First-principles data

DFT-PBEsol gives Cu2ZnSiS4 [Pc] (-1% uniaxial strain along [100]) a lowest zone-center optical phonon frequency (negative if imaginary) of 66.94 cm^-1, an average electronic part of the relative permittivity of 7.760 and a directionally averaged long-wavelength refractive index of 2.786.
DFT (r2SCAN) predicts that trigonal BaLaP2Pd2 [P-3m1, No. 164] has a basal-plane resistivity due to electron-phonon scattering at 300 K of 16.35 uOhm cm, an e-ph resistivity at 300 K (I ∥ c) of 874.6 uOhm cm, an electron-phonon coupling strength λ of 0.275 and an electron mean free path λ (300 K) of 11.84 nm.
r2SCAN+U gives tetragonal CoFeO6Sr2 [I4/mmm, No. 139] a 3d orbital population per Co atom (occupied states) of 6.8, a Co 3d-band center vs. E_F (occupied states) of -5.02 eV, a 3d orbital population per Fe atom (occupied states) of 5.6, a Fe 3d-band center vs. E_F (occupied states) of -5.76 eV, a 2p orbital population per O atom (occupied states) of 5.1 and an O 2p-band center vs. E_F (occupied states) of -2.53 eV.
optPBE-vdW predicts that trigonal AgPt [P-3m1, No. 164] (on the lattice of AuAg) has an electronic density of states near the Fermi level (within about 0.2 eV) of 0.956 states/eV per atom and a Fermi velocity averaged over the Fermi surface of 3.888 10⁵ m/s.
r2SCAN+rVV10 predicts that KAgZnSe2 [Cmme] has a 4p orbital population per Se atom (occupied states) of 5.1 and a centre of gravity of the occupied Se 4p states with respect to the top of the valence band of -2.48 eV.
a dielectric-dependent hybrid + SOC predicts that β-Ga2O3/β-Al0.75In0.5Ga0.75O3 on β-Al0.75In0.5Ga0.75O3(010) (remark: this method failed a lab check: barrier for holes) has a VBO (β-Ga2O3 relative to β-Al0.75In0.5Ga0.75O3) of 0.021 eV.
hybrid DFT (HSE06) gives BeCu2 [I4/mmm] (remark: doubtful) a Fermi velocity averaged over the Fermi surface of 12.28 10⁵ m/s.
DFT (r2SCAN) gives NaAc2TaO6 [P21/c] an avg. Bader charge (Na) of 0.87 e, an avg. Bader charge (Ac) of 2.29 e, an avg. Bader charge (Ta) of 2.96 e and an avg. Bader charge (O) of -1.40 e.
hybrid DFT (HSE06) gives a native S interstitial (S_i) in rhombohedral NdS2Tl [R-3m, No. 166] (remark: further charges may be stable; 4f levels left out) a (0/-2) charge transition level above the VBM of 1.26 eV and a (0/-2) charge transition level below the CBM of 0.90 eV.
SevenNet-0 (machine-learned potential) gives cubic MgNTi3 [Pm-3m, No. 221] a ΔE_f of -0.7 eV/atom.
DFT (r2SCAN) gives HgCd2O3 [R-3m] (remark: elastically unstable) an elastic constant C11 of 137 GPa, an elastic constant C12 of 76.2 GPa, an elastic constant C13 of 93.3 GPa, an elastic constant C33 of 262 GPa, an elastic constant C44 of -1.4 GPa and an elastic constant C14 of -2.2 GPa.
DFT (r2SCAN) gives tetragonal Al4Ca2IrPt3 [P-4m2, No. 115] a ratio of absorption cross-section to particle volume for a small sphere suspended in water at wavelengths of 400 to 700 nm of 23 μm²/μm³ and a ratio of absorption cross-section to particle volume for a small sphere suspended in water at wavelengths of 700 to 1350 nm of 4.7 μm²/μm³.
DFT (r2SCAN) gives monoclinic AcBiO4 [P21/c, No. 14] a hull distance of 0.0 meV per atom, a cohesive energy of 5.03 eV/atom, a mass per unit volume of 8.78 g/cm^3 and a ΔH_f (incl. SOC) of -2.086 eV/atom.
r2SCAN+U+rVV10 predicts that Au2VBr6 [C2/c] has a 5d orbital population per Au atom (occupied states) of 9.7, an Au 5d-band center vs. E_F (occupied states) of -2.71 eV, a 3d orbital population per V atom (occupied states) of 3.5, a V 3d-band center vs. E_F (occupied states) of -2.68 eV, a 4p orbital population per Br atom (occupied states) of 5.3 and a Br 4p-band center vs. E_F (occupied states) of -2.77 eV.
DFT (r2SCAN) predicts that monoclinic Bi3GaO6 [P21/c, No. 14] has a hull distance of 116 meV per atom, a cohesive energy of 4.05 eV/atom, a mass per unit volume of 9.49 g/cm^3 and a ΔH_f (incl. SOC) of -1.237 eV/atom.
DFT (r2SCAN) predicts that the (112) surface of MnFe3Ga [P21/m] has a surface energy σ of 2.0 J m-2.
DFT (r2SCAN) gives a neutral vacant S site (VS) in cubic Pd16S7 [I-43m, No. 217] (site 6b at 0 0.5 0.5, S-rich) a formation energy of the unrelaxed defect of 2.91 eV and a net moment change of 0.0 μ_B.
r2SCAN+rVV10 predicts that monoclinic Ba2GeS2Se2 [P21/m, No. 11] has an elastic constant C11 of 57.0 GPa, an elastic constant C12 of 17.9 GPa, an elastic constant C13 of 26.4 GPa, an elastic constant C22 of 67.7 GPa, an elastic constant C23 of 18.8 GPa and an elastic constant C33 of 61.6 GPa.
DFT (r2SCAN) gives orthorhombic ordered FeGa0.5Al0.5 [Pmmm, No. 47] a modulus of elasticity in shear of 70 GPa.
DFT (r2SCAN) predicts that Sn2IF3 [C2221] has an elastic constant C44 of 9.7 GPa, an elastic constant C55 of 13.2 GPa and an elastic constant C66 of 9.5 GPa.
Experimentally, BaMgO7P2 (P21/c) has a volume of 13.47 Å³/atom (diffraction). DFT (r2SCAN) gives monoclinic BaMgO7P2 [P21/c, No. 14] a cell volume per atom of 14 A^3/atom.
r2SCAN+U gives LiO6Si2Ti pyroxene a cell volume per atom of 11 A^3/atom.
DFT (r2SCAN) gives KBeP [Pnma] a m_e*[010] of 0.65 m_0, an effective mass of electrons along the crystallographic a axis of 1.8 m_0 and an electron effective mass along the c axis of 15 m_0.
MS-PBEl gives Fe3In [P63/mmc] (remark: doubtful: it includes the strain energy of another functional's geometry) a ΔE_f of 0.1 eV/atom.